Compound	Symmetry	System	Method	Result	expt.
CaNiRuSi2	I-4m2, no. 119	-	r²SCAN	formation energy from the elements -0.73 eV atom⁻¹	-
Ca3Cu8Ag	R3m, no. 160	-	r²SCAN	average QTAIM atomic volume of Ca 13.0 Å³; average QTAIM atomic volume of Cu 16.5 Å³; average QTAIM atomic volume of Ag 20.7 Å³	-
Ba2PtPuO6	C2/m, no. 12	-	r²SCAN	NN Pu–O separation 1.93 Å; NN Pt–O separation 2.01 Å; NN Ba–O separation 2.66 Å	-
Ba3CoN2O	P4/mmm, no. 123	-	r²SCAN	volume per atom 21.8 Å³/atom	-
CuVP2S6	P1	-	r2SCAN+rVV10	single-layer thickness (outermost atoms, center to center) 3.30 Å; bulk layer spacing d 6.44 Å; closest interlayer contact distance 3.42 Å	-
NaSb(PO4)2	C2/m, no. 12	121Sb Mössbauer spectrum	r²SCAN	Sb isomer shift δ (vs. InSb) 9.27 mm/s; antimony nuclear quadrupole coupling e²Qq -1.65 mm/s; principal EFG component Vzz at the Sb site 3.77 ×10²¹ V/m²; quadrupole asymmetry parameter for antimony 0.07	-
Ca2Ag2Ge	C2/c	-	r²SCAN	elastic constant C44 33.4 GPa; elastic constant C55 30.2 GPa; elastic constant C66 23.5 GPa; elastic constant C15 -12.4 GPa; elastic constant C25 10.1 GPa; elastic constant C35 -8.6 GPa	-
Ni6(P3O10)(P2O7)2	P21/m	-	r2SCAN+U	Fermi-level density of states 0.27 per eV per atom	-
paramontroseite VO2	Pnma, no. 62	-	r2SCAN+U shifted to the HSE06 gap	static refractive index n(0) 2.42; high-frequency relative permittivity 5.84; index of refraction at 589 nm 2.58; Δn (long-wavelength limit) 0.430; birefringence Δn at 589 nm 0.528; energy at which direct absorption first reaches 1 per micrometre 2.71 eV	VO2 (P21/c): refractive index 2.76 (at 3400 nm), electronic permittivity 12 (295 K, infrared micro-transmission)
PbB2Cl8	C2/c	-	r2SCAN+rVV10	volume per atom 24.3 Å³/atom	-
Ca2CoRhN2	Pmmm, no. 47	-	r²SCAN	elastic constant C44 40.9 GPa; elastic constant C55 42.1 GPa; elastic constant C66 34.2 GPa	-
Fe3Al	I4/mmm, no. 139	-	r²SCAN	Re εr at 633 nm wavelength -1.4; imaginary relative permittivity (2nk) at 633 nm 20	-
TlP5	Pmc21, no. 26	-	HSE06	calculated bandgap 1.73 eV	-
NbS	I41md, no. 109	-	PET-MAD-S 1.6 (machine-learned potential)	frequency of the lowest Γ-point optical mode (negative values denote imaginary frequencies) 126.6 1/cm	-
Y2ZnRhO6	P21/c, no. 14	-	r²SCAN	magnetic moment 0.00 μB/atom	-
CaIn2O4	P21/m, no. 11	-	HSE06	bulk elastic modulus 105 GPa	-